Crystal, Space group, System, Theory, Remark, Result, experimental value
GaHKP, "P3m1, no. 156", -, DFT (r2SCAN), -, distance to the convex hull 0.0 meV/atom; E_coh per atom 2.85 eV/atom; theoretical density 2.94 g/cm³, -
Sc2TiNi3, Immm, -, DFT (r2SCAN), "metallic, and in good metals electrons carry most of the heat", Pugh ratio (K/G) 2.84; longitudinal wave speed cL 5.63 km/s; transverse sound velocity 2.75 km/s; average acoustic velocity 3.09 km/s; θD 372 K; amorphous limit of the lattice thermal conductivity 1.0 W m⁻¹ K⁻¹, -
Cs3Se4Ta, "Pnma, no. 62", -, r2SCAN+rVV10, -, average Cs Bader charge 0.80 e; average Ta Bader charge 1.82 e; average Se Bader charge -1.06 e, -
TlAgI3, P21/m, -, r2SCAN+rVV10, -, density of states at the Fermi level 0.41 per eV per atom, -
B20 NiSi, -, -, DFT (r2SCAN), -, magnetic moment 0.00 μB/atom, -
BaO4Se, "Pnma, no. 62", -, DFT (r2SCAN), -, V/N 15.8 Å³/atom, volume 15.65 Å³/atom (diffraction)
Al2S2Se2Sr, "Cccm, no. 66", -, r2SCAN+rVV10, -, rms atomic displacement of strontium per Cartesian direction at 298 K 0.114 Å; rms atomic displacement of aluminum per Cartesian direction at 298 K 0.099 Å; rms atomic displacement of selenium per Cartesian direction at 298 K 0.103 Å; rms atomic displacement of sulfur per Cartesian direction at 298 K 0.103 Å, -
CsO5SeV, "P2_1, no. 4", -, DFT (r2SCAN), -, electron mass in a direction 19° away from the perpendicular to the b–c plane 15 mₑ; conduction-band effective mass along b 22 mₑ; electron effective mass at 19° from the c axis 32 mₑ, -
Ti2ZnGe3, Amm2, +2% biaxial strain in the (100) plane, r2SCAN+SOC, -, mean density of states in a window of roughly ±0.2 eV centred on EF 0.472 states/eV per atom; energy difference ΔE with respect to the unstrained lattice 7.441 meV/atom; mean in-plane normal stress in the tension-positive convention 3.642 GPa, -
As2NaO6Rb, "C2/c, no. 15", -, DFT (r2SCAN), -, distance to the convex hull 44 meV/atom; E_coh per atom 4.07 eV/atom; theoretical density 3.61 g/cm³, -
AuCa6Zn5, "Cmmm, no. 65", -, DFT (r2SCAN), -, "bare plasma frequency ωpl 5.10 eV; r.m.s. Fermi speed 6.30 ×10⁵ m/s; product of electrical resistivity ρ and carrier mean free path λ 12.9 ×10⁻¹⁶ Ω m²; ħω_p,min 4.74 eV; maximum Drude plasma frequency 5.50 eV; ρλ product along the best axis 11.4 ×10⁻¹⁶ Ω m²", -
Li2PbPuSe4, P2/m, -, DFT (r2SCAN), -, absolute local spin moment on Pu including SOC 4.09 μB, -
germanium-selenium glass (44 at.% Ge and 56 at.% Se), -, -, r2SCAN+rVV10, a learned potential made the glass, harmonic specific heat at 500 K 0.321 J/g·K; harmonic specific heat at 600 K 0.323 J/g·K, -
InPtS4, "P2_1/m, no. 11", -, r2SCAN+rVV10, -, magnetic moment 0.00 μB/atom, -
Cu2CdSnTe2S2, Fmm2, "Al on Sn's site, in the growth that favours it most", r2SCAN+rVV10 with HSE06 band edges, -, formation energy with the Fermi level at midgap 0.76 eV, -
LiCo(SO4)F, P-1, -, r2SCAN+U, -, distance to the convex hull 6 meV/atom; theoretical density 3.39 g/cm³, -